Simulation summary

* beta-V2O5 (space group P21/m): r²SCAN+rVV10 (remark: without LO-TO splitting) top zone-centre optical mode 1100 cm^-1; vs measured: highest zone-centre phonon 1017 cm⁻¹ (powder, Raman spectroscopy)
* Cr4WF12 (space group I4/mmm): r²SCAN+U (remark: has imaginary modes; without LO-TO splitting) top zone-centre optical mode 562 cm^-1
* In3Ga2P2As3 (space group Cm): MACE-MPA-0 (machine-learned potential) (remark: without LO-TO splitting) top zone-centre optical mode 333 cm^-1
* TlAlMo2O8 (space group P-3m1): r2SCAN (remark: has imaginary modes; without LO-TO splitting) top zone-centre optical mode 1013 cm^-1
* KIn3Br4 (space group Cmmm): MACE-MPA-0 (machine-learned potential) (remark: without LO-TO splitting) top zone-centre optical mode 104 cm^-1
* CrPTeS3 (space group C2/m): r²SCAN+rVV10 (remark: without LO-TO splitting) top zone-centre optical mode 584 cm^-1
* aluminum phosphate (AlPO4) (space group Cmmm): r2SCAN (remark: without LO-TO splitting) top zone-centre optical mode 935 cm^-1
* Fe6IrAl (space group R-3m): PET-OMat-S (machine-learned potential) (remark: without LO-TO splitting) top zone-centre optical mode 336 cm^-1
* Cd2(SeO3)F2 (space group Pnma): r2SCAN (remark: without LO-TO splitting) top zone-centre optical mode 825 cm^-1
* Ba2MgAs2 (space group Cmc2_1): r2SCAN (remark: without LO-TO splitting) top zone-centre optical mode 250 cm^-1
* ZnBeTe2 (space group Cm): r²SCAN+rVV10 (remark: without LO-TO splitting) top zone-centre optical mode 467 cm^-1
* Cd2SeTe (space group I-42d), at 1 GPa: PBEsol (remark: without LO-TO splitting) top zone-centre optical mode 189 cm^-1
* HfTi2GeO8 (space group Immm): r2SCAN (remark: without LO-TO splitting) top zone-centre optical mode 832 cm^-1
* Sr2BN2Cl (space group R-3m): PET-OMat-S (machine-learned potential) (remark: without LO-TO splitting) top zone-centre optical mode 1735 cm^-1
* W3NbSe8 (space group P-6m2): GFN1-xTB (tight binding) (remark: without LO-TO splitting) top zone-centre optical mode 309 cm^-1
* Cd3Hg2Se5 (space group I-4m2): Stillinger-Weber (force field) (remark: without LO-TO splitting) top zone-centre optical mode 255 cm^-1